First-principles data

Task: estimate the DFT-r2SCAN result for LiErO2 [P21/c] (at 300 K).
Answer: phonon frequency below which 50% of the heat is carried for a grain size of 100 nm 73 cm^-1 and phonon frequency below which 90% of the heat is carried for a grain size of 100 nm 283 cm^-1

Q: What does DFT-r2SCAN give for ScPd9In2 [P4/mmm]?
A: The Sc 3d PDOS at E_F (states/eV/Sc atom) is 0.35, the Pd 4d PDOS at E_F (states/eV/Pd atom) is 0.68, the In 5s PDOS at E_F (states/eV/In atom) is 0.17 and the In 5p PDOS at E_F (states/eV/In atom) is 0.17.

Task: estimate the r²SCAN with HSE06 band edges result for S vacancy in YPS [Pnma] (site 4c at 0.49 0.25 0.69, in the growth that favours it most) (remark: further charges may be stable).
Answer: E_form at the VBM (q = +2) 0.61 eV and E_form at the VBM (q = +1) 1.37 eV

Task: estimate the r²SCAN+rVV10 result for La2PtCuC [P4/mmm].
Answer: density of states N(E) averaged over approximately E_F ± 0.2 eV 0.719 states/eV per atom

Q: What does rev-vdW-DF2 give for a neutral Ir-on-Ge antisite in half-Heusler NbIrGe (48 atoms per supercell) (remark: doubtful)?
A: The net spin magnetisation per cell is 0.006 Bohr magnetons and the maximum local spin moment is 0.000 Bohr magnetons.

Q: What does r²SCAN+rVV10 give for the SiO2(100) [I-42d]/Th3P4(110) interface?
A: The shortest interatomic distance across the interface is 2.14 Å.

Q: What does r²SCAN + SOC give for electron carriers in rhombohedral Bi2ZnZrO6 [R3, rhombohedral]?
A: The thermopower at 600 K for a doping level of 1e+18 cm⁻³ is -652 μV K⁻¹, the thermopower at 600 K for a doping level of 1e+19 cm⁻³ is -454 μV K⁻¹, the thermopower at 600 K for a doping level of 1e+20 cm⁻³ is -260 μV K⁻¹ and the thermopower at 600 K for a doping level of 1e+21 cm⁻³ is -95 μV K⁻¹.

Q: What does DFT-HSE06 give for Mg2ZnS3 [P-3m1] (on the lattice of Mg2ZnSe3)?
A: The theoretical minimum vertical band gap is 2.877 eV.

Q: What does DFT-PBEsol give for trigonal Co3Ir [P3m1, trigonal]?
A: The density of states N(E) averaged over approximately E_F ± 0.4 eV is 1.177 states/eV per atom, the spin polarisation in the vicinity of the Fermi level is -17.92 % and the maximum local spin moment is 1.652 Bohr magnetons.

Task: estimate the DFT-r2SCAN result for orthorhombic CuCN2 [Cmcm, orthorhombic].
Answer: volume per atom 11.0 A^3/atom
When CuCN2 (Cmcm) is measured, the volume is 10.86 Å³/atom (diffraction).

Q: What does DFT-r2SCAN give for ZnTe?
A: The theoretical band gap E_g is 1.80 eV.
Experimentally, it has a band gap of 2.26 eV.

Q: What does DFT-r2SCAN give for WC-type VN [P-6m2]?
A: The volume per atom is 8.5 A^3/atom.
Experimentally, VN (Fm-3m) has a volume of 8.77 Å³/atom (diffraction).

Q: What does r²SCAN+rVV10 give for BiScSe3 [P21/m]?
A: The m_e* (DOS) is 1.3 m₀, the effective density of states at the conduction band edge at room temperature is 3.7e+19 per cm³, the energy difference between the first and second conduction bands is 0.38 eV, the hole effective mass is 0.56 m₀, the hole DOS mass m_dh is 1.2 m₀ and the effective density of states in the valence band at room temperature is 3.2e+19 per cm³.

Q: What does r²SCAN+rVV10 give for orthorhombic K2AuBi [Cmcm, orthorhombic]?
A: The volume per atom is 34.2 A^3/atom.

Task: estimate the DFT-PBEsol result for tetragonal Be2Zn3S4Se [I-4m2, tetragonal].
Answer: lowest zone-centre optic mode frequency (negative when imaginary) 71.98 cm^-1, mean clamped-ion dielectric constant 5.967, n_∞ (orientational average) 2.443 and refractive index difference n_e − n_o 0.017

Task: estimate the the RPA on formation and cohesion (on r²SCAN's orbitals) result for TiNiSi-type MnCoSi.
Answer: E_coh (RPA) 4.12 eV atom⁻¹

Task: estimate the DFT-PBEsol result for tetragonal NbMoSi4 [P4/mmm, tetragonal].
Answer: volume per atom 13.8 A^3/atom

Task: estimate the DFT-r2SCAN result for cubic PaMgPt2 [Fm-3m, cubic].
Answer: ΔE_f -0.91 eV atom⁻¹

Task: estimate the r²SCAN+rVV10 result for tetragonal Cs2TcICl5 [I4mm, tetragonal].
Answer: Néel temperature 22 K, mean-field ordering temperature 30 K, asymptotic Curie temperature -38 K, magnon bandwidth W 5.8 meV, maximum magnon velocity v_max 4.4 km s⁻¹ and lowest spin-wave speed c_min 2.9 km s⁻¹

Task: estimate the DFT-r2SCAN result for hexagonal BaCa2Y6O12 [P-6, hexagonal].
Answer: pressure dependence ∂ν_i/∂P of the highest-frequency vibration 5.9 cm-1/GPa, mode gamma of the highest-energy phonon 1.19, smallest Gruneisen parameter of phonon modes at 50 cm-1 and above -0.4 and K 125 GPa

Q: What does r²SCAN+rVV10 give for melt-quenched amorphous tantalum silicon gallium oxide (Ta0.71Si0.24Ga0.05O2.33) (remark: a learned potential made the glass)?
A: The high-frequency dielectric constant is 3.58 and the static dielectric constant is 12.8.

Task: estimate the DFT-r2SCAN result for tetragonal Li2Mg2PdCuSn2 [P-4m2, tetragonal].
Answer: intensity reflection coefficient at 450 nm 60 %, intensity reflection coefficient at 550 nm 48 %, intensity reflection coefficient at 633 nm 39 % and intensity reflection coefficient at 650 nm 36 %

Q: What does r²SCAN+U+rVV10 give for rhombohedral Ca3MnCl8 [R-3m, rhombohedral]?
A: The zz component of the Ca electric-field-gradient tensor in its principal axis system is 1.71 ×10²¹ V/m², the calcium electric field gradient (EFG) asymmetry parameter is 0.04, the magnitude of e²qQ/h at the Ca site is 1.68 MHz, the highest zero-field quadrupole resonance frequency of the Ca nuclei is 0.361 MHz, the zz component of the Mn electric-field-gradient tensor in its principal axis system is 1.20 ×10²¹ V/m² and the manganese electric field gradient (EFG) asymmetry parameter is 0.00.

Task: estimate the DFT-HSE06 result for rhombohedral KBiS2 [R-3m, rhombohedral].
Answer: optical permittivity ε_opt 6.79, RI 2.61, linear birefringence 0.736, below-gap reflectance 0.198 and clamped-ion polarisability 16.8 Å³ per formula unit

Task: estimate the DFT-r2SCAN result for cubic ordered GaAs0.75P0.25(100) surface [P-43m, cubic] (outermost layer half a plane of Ga, subsurface AsP, from the bulk band edges).
Answer: conduction band minimum below the vacuum level 3.59 eV

Q: What does DFT-r2SCAN give for monoclinic Lu2WO6 [C2/c, monoclinic]?
A: The volume per atom is 12.2 A^3/atom.
When Lu2WO6 (P2/c) is measured, the volume is 11.96 Å³/atom (300 K, diffraction).

Q: What does DFT-r2SCAN give for orthorhombic Ba3Ag3In [Cmcm, orthorhombic] (remark: metallic, and in good metals electrons carry most of the heat)?
A: The ratio of bulk modulus to shear modulus is 2.80, the speed of longitudinal sound waves is 2.71 km s⁻¹, the shear sound velocity is 1.33 km s⁻¹, the mean sound velocity v_m is 1.49 km s⁻¹, the Debye temperature θ_D is 139 K and the minimum lattice contribution to the thermal conductivity is 0.29 W/m-K.

Task: estimate the DFT-r2SCAN result for atokite (Pd3Sn) (+1.5% (111) biaxial strain).
Answer: energy relative to the unstrained structure 5.972 meV atom⁻¹ and average of the two in-plane principal stresses (tension taken as positive) 3.843 GPa

Q: What does PET-OMAD-S (machine-learned potential) give for rhombohedral ordered Ga0.5Al0.5P [R-3m, rhombohedral] (+3% biaxial strain in (0001), no Poisson relaxation)?
A: The lowest zone-centre optic mode frequency (negative when imaginary) is 54.35 cm^-1.

Task: estimate the r²SCAN+SOC result for rhombohedral GaZn2Ge [R3m, rhombohedral] (constrained to the GaAl2Ge lattice).
Answer: density of states N(E) averaged over approximately E_F ± 0.2 eV 0.383 states/eV per atom and mean Fermi speed 10.94 10⁵ m/s

Task: estimate the r²SCAN+U+rVV10 result for triclinic Cs6Fe3Br14 [P1, triclinic].
Answer: electron effective mass along a 4.3 m₀

Q: What does DFT-r2SCAN give for monoclinic NiIrGe2 [P21/m, monoclinic]?
A: The zz component of the Ni electric-field-gradient tensor in its principal axis system is -3.32 ×10²¹ V/m², the nickel electric field gradient (EFG) asymmetry parameter is 0.41, the magnitude of e²qQ/h at the Ni site is 13.0 MHz and the highest zero-field quadrupole resonance frequency of the Ni nuclei is 6.69 MHz.